Simulation summary

compound	space group	case	method	remark	result	measured
TiAgIn	P63/mmc	-	HSE06	-	bulk modulus 106 GPa	-
Ag2ZnGeTe4	I-4	-	r2SCAN+rVV10	-	calculated least direct gap 0.43 eV; calculated band gap with spin-orbit coupling 0.25 eV	-
AuBi2	P-3m1	-	r2SCAN+rVV10	-	formation energy 0.01 eV per atom	-
ICl3	P-1	under 1 GPa pressure	r2SCAN+D3(BJ)	-	volume 27.8 Å³ per atom	ICl3 (P-1) at ambient pressure: volume = 30.47 Å³/atom (diffraction)
Nb2NiP	P21/m	-	r²SCAN	-	colour CIELAB (L*) 77; colour CIELAB (a*) 1; colour CIELAB (b*) 1; colour CIELAB (C*) 1	-
URuS3	Pnma	-	r²SCAN	-	energy above hull 4 meV/atom; cohesive energy 5.43 eV/atom; density 7.89 g/cm³; formation energy with spin-orbit coupling -1.303 eV/atom	-
double perovskite Sr2InReO6	-	-	PBEsol+U	-	static dielectric constant 21.9	-
HoTaO4	P2/c	-	r²SCAN	-	mean on site force constant (Ho) 226 N/m; mean on site force constant (Ta) 594 N/m; mean on site force constant (O) 237 N/m	-
c-ZrO2	-	-	PBE0	-	highest phonon at Γ with LO-TO splitting 685 cm⁻¹; LO phonon at Γ 685 cm⁻¹	zone-centre LO phonon = 680 cm⁻¹ (fluorite)
NaTlTcBr6	P-31c	-	r2SCAN+rVV10	-	band centre from the valence band top (filled shells, Br 4p) -2.15 eV	-
Ag2InAl	C2/m	-	r²SCAN	-	width of hyperbolic range 0.00 eV; mean interband ε2 from 800 to 2500 nm 42	-
Ta5V	P4/mmm	-1.5% strain applied along the [110] axis	PET-OMat-S (machine-learned potential)	-	lowest optical phonon at the zone centre (negative if imaginary) 46.92 cm⁻¹	-
NaYIrO4	Pnma	-	r²SCAN	-	formation energy -2.12 eV per atom	-
SrCa2O3	P-3m1	under 3 GPa pressure	HSE06	-	calculated band gap 4.94 eV	-
PbFeO(BO3)	Pnma	-	r2SCAN+U	-	mean on site force constant (Pb) 135 N/m; mean on site force constant (Fe) 250 N/m; mean on site force constant (B) 586 N/m; mean on site force constant (O) 279 N/m	-
Mn3Sn2	Pnma	at 600 kelvin	r²SCAN	-	cubic forces at classical thermal displacements percent of harmonic 26; four phonon percent of heat carrying phonons scattering 9; tunnelling percent of conductivity 21	-
Te2Se	C2	temperature: 300	r2SCAN+rVV10	-	lattice thermal conductivity along c at 300 K by the Boltzmann equation in r2SCAN 2.83 W/(m K)	-
Nb4Ru7Ge6	Im-3m	-	r²SCAN	-	absorption of a small sphere in water (400 to 700 nm) 8.8 μm²/μm³; absorption of a small sphere in water (700 to 1350 nm) 2.5 μm²/μm³	-
Y8Sn3Te4Se	R-3m	-	r2SCAN+rVV10	-	bulk modulus 63 GPa	-
Cu2Zn	I41/amd	-	r²SCAN	-	permittivity at 633 nm (ε1) -16; permittivity at 633 nm (ε2) 2.9	-
CaMo(PO4)2	C2/m	-	HSE06	-	calculated band gap 2.00 eV	-
Ba2GeO4	Pna21	-	r²SCAN	-	energy above hull 0.0 meV/atom; cohesive energy 5.48 eV/atom; density 5.72 g/cm³	Ba2GeO4 (orthorhombic, Pnma): density = 5.71 g/cm³
Nd2MgNi2	P4/mbm	-	r²SCAN	-	interband ε2 (0.5 eV) 83; interband ε2 (0.75 eV) 59; interband ε2 (1 eV) 43; interband ε2 (1.25 eV) 34; interband ε2 (1.5 eV) 29; interband ε2 (2 eV) 21	-
LaPdGeSi2	I4mm	-	r²SCAN	-	states at the Fermi level 0.23 per eV per atom	-
Cu4SnP10	R3m	valence-band holes	HSE06+SOC	-	Seebeck coefficient at 900 K (doping 1e+18 per cm³) 701 μV/K; Seebeck coefficient at 900 K (doping 1e+19 per cm³) 555 μV/K; Seebeck coefficient at 900 K (doping 1e+20 per cm³) 362 μV/K; Seebeck coefficient at 900 K (doping 1e+21 per cm³) 181 μV/K	-
ThPaSbN2	I4mm	-	r²SCAN	-	r2SCAN gap without the coupling 0.43 eV	-
Li2Zn3Ge3O4N4	P2221	-	HSE06	-	magnetic moment 0.00 μB per atom	-
Al2NP	Pmn21	under 12 GPa pressure	PBEsol	-	lowest optical phonon at the zone centre (negative if imaginary) 85.46 cm⁻¹	-
a-S0.5Ge0.36Sb0.14	-	-	r2SCAN with HSE06's shift	a learned potential made the glass	refractive index at 1550 nm 3.260	-
C20H12ClFO2S	P-1	-	r2SCAN+rVV10	-	energy above hull 268 meV/atom; cohesive energy 5.32 eV/atom; density 1.60 g/cm³	-
Y3InO	P63/mmc	neutral vacancy on the oxygen sublattice (VO), 30-atom cell, chemical potentials of the pure elements	HSE06	doubtful: it includes the strain energy of another functional's geometry	formation energy 6.08 eV	-
TiNb2Pt	P42/mmc	-	r²SCAN	-	absorption of a small sphere in water (400 to 700 nm) 11 μm²/μm³; absorption of a small sphere in water (700 to 1350 nm) 2.8 μm²/μm³	-